First-principles data

According to r2SCAN+rVV10, AgGaSe2 in P-4m2 has an elastic shear modulus of 17 GPa and a modulus of elasticity of 46 GPa.

According to PBE, zinc-blende BeSe in #216 (uniaxial strain ∥ [110]: +2.4%, transverse dimensions constant) has a computed VBM–CBM gap of 2.59 eV. Experiment gives unstrained BeSe (adamantine, F-43m) a band gap of 4.3 eV (300 K).

At the r2SCAN level, NiH in #194 shows a net spin moment of 0.00 μ_B/atom.

According to r2SCAN, GaAl2As2Sb in #119 (remark: doubtful) has an effective mass of electrons of 0.20 m_e.

At the PBE level, alpha-LiFeO2-type LiInO2 shows a mass density of 5.61 g cm⁻³, a formation energy with respect to competing phases of -28 meV/atom and a cohesive energy per atom of 4.24 eV atom⁻¹.

At the PBEsol level, hcp Mg in P63/mmc (+1.5% biaxial strain in the (0001) plane) shows a ρab (phonon-limited, 300 K) of 4.226 μΩ-cm, a phonon-limited resistivity along the c axis at 300 K of 3.844 μΩ-cm, an electron-phonon mass enhancement parameter λ of 0.258 and a 300 K electron mean free path of 24.61 nm. Experiment gives unstrained Mg (P63/mmc) a resistivity of 4.6 μΩ cm (single crystal, in the basal plane) and an electron–phonon coupling constant of 0.35. Experiment gives unstrained Mg (hcp, P63/mmc) a resistivity of 3.9 μΩ cm (along c, 293 K).

According to r2SCAN+rVV10, NaInSe2 in Fdd2 has a mass density of 4.63 g cm⁻³ and a cohesive energy per atom of 3.27 eV atom⁻¹.

At the r2SCAN level, CsLiRe2O8 in #164 shows a net spin moment of 0.00 μ_B/atom.

At the r2SCANh level, CsCu2I3 in Cmcm shows an E_form of -0.82 eV atom⁻¹.

At the r2SCAN level, KPb2 in #74 shows a mass density of 6.96 g cm⁻³, a cohesive energy per atom of 2.41 eV atom⁻¹ and an electronic density of states at the Fermi level N(EF) of 0.491 per eV per atom.

According to r2SCAN, MgZnGe in #216 has a volume per atom of 18.5 Å³/atom.

At the r2SCAN level, ZrCuSn in P63mc shows an intrinsic resistivity at 300 K of 45.6 μΩ-cm.

At the PBEsol+DMFT at 600 K with J = 0.6 eV and a fixed double counting, paramagnetic level, CaFeNiAs2 in #119 (j: 0.6, double counting: fixed, kelvin: 600) shows a DMFT gap in the paramagnetic phase of 0.0 eV, a correlation-induced mass enhancement calculated with DMFT of 2.0, a coefficient of the T-linear electronic heat capacity per formula unit in DMFT of 30.4 mJ/(mol K²), a largest long-lived local moment along one axis in paramagnetic DMFT of 1.0 Bohr magnetons and a maximum instantaneous local moment along a single axis (DMFT) of 1.88 Bohr magnetons.

According to LDA (VWN), a (111)-oriented surface of fcc Ni (slab thickness = 10.2 Å) has a computed VBM–CBM gap of 0.00 eV. As measured, bulk Ni (Fm-3m) has a band gap of 0 eV (a metal, no gap).

At the r2SCAN level, K2NiF4-type Ba2PbO4 shows a mass density of 7.29 g cm⁻³, a formation energy with respect to competing phases of -23 meV/atom and a cohesive energy per atom of 4.82 eV atom⁻¹. Experiment gives it a density of 7.34 g/cm³ (tetragonal).

According to r2SCAN+rVV10, RbAgHgS2 in Cmme has a min. optical phonon freq. of -11 cm⁻¹ and a frequency of the highest optical mode at the Γ point (LO–TO splitting included) of 337 cm⁻¹.

According to r2SCAN, 2H-CuInO2 in #194 has an effective mass of electrons of 0.49 m_e.

At the PBEsol level, AgPb in #123 (remark: doubtful: the cell and its end members may not have kept one structure) shows an enthalpy of mixing ΔH_mix with respect to pure Fm-3m lead and Fm-3m silver of 114.7 meV/atom.

According to r2SCAN, La2Ru3Si3 in #129 has a net spin moment of 0.00 μ_B/atom.

At the r2SCAN level, RhCuAl2 in P4/mmm shows an elastic stiffness coefficient c13 of 142.7 GPa, an elastic stiffness coefficient c33 of 213.9 GPa, an elastic stiffness coefficient c44 of 116.6 GPa, a ν (Hill average) of 0.299, an aggregate compressional wave velocity VP of 6.265 km s⁻¹ and a vt (polycrystal) of 3.355 km s⁻¹.

According to HSE06, CuAu-ordered CuGaS2 in P-4m2 (no spin) has a volume per atom of 18.9 Å³/atom. Experimentally, CuGaS2 (I-42d) has a volume of 18.72 Å³/atom (diffraction).

At the r2SCAN+rVV10 level, Rb2S2 in Immm shows a mass density of 2.68 g cm⁻³, a formation energy with respect to competing phases of 15 meV/atom and a cohesive energy per atom of 3.04 eV atom⁻¹. In the lab, Rb2S2 (phase not stated) shows a density of 2.79 g/cm³.

At the r2SCAN level, LiZnP in F-43m shows a min. optical phonon freq. at Γ (imag. as negative) of 230.3 cm⁻¹.

At the r2SCAN+rVV10 level, a (112)-oriented surface of AuIn in #63 shows a surface energy per unit area of 0.95 J/m^2.

At the r2SCAN level, LiPdH in #123 shows an intrinsic resistivity at 300 K of 10.6 μΩ-cm.

At the PET-OMAD-S (machine-learned potential) level, HfTaNbC3 in I4mm (remark: without LO-TO splitting) shows a highest-frequency Γ mode without LO–TO splitting of 649 cm⁻¹.

According to r2SCAN+U, MgFe(CO3)2 in #148 has a volume per atom of 9.5 Å³/atom.

According to an optimally tuned hybrid (PBE-based), PbBi12O20 in #197 has a tuned short-range Fock exchange fraction α of 16.0 % and a spread of the WF selected for tuning of 1.71 Å².

At the r2SCAN level, SrCeF6 in P21/m (no spin) shows an elastic shear modulus of 32.6 GPa and a modulus of elasticity of 84.6 GPa.

At the r2SCAN+rVV10 level, defect chalcopyrite ZnGa2S4 in #82 shows a volume per atom of 20.6 Å³/atom.

According to PBEsol, Ni2GaSi3 in #115 has a phonon contribution to the resistivity at T = 300 K along the best-conducting axis of 6.81 μΩ-cm, a ρ_max/ρ_min over crystal directions of 1.08, a phonon-limited electrical resistivity at 77 K from the Ziman formula of 0.74 μΩ-cm, a relative temperature coefficient of the electron-phonon resistivity, d(ln ρ)/dT, at 300 K of 0.40 % per K, an electron mean free time in the Drude model at 300 K of 19.2 fs and a Drude plasma frequency ωp from PBEsol of 6.04 eV.

At the r2SCAN+rVV10 level, MgAlTe2Br in #156 shows a net spin moment of 0.00 μ_B/atom.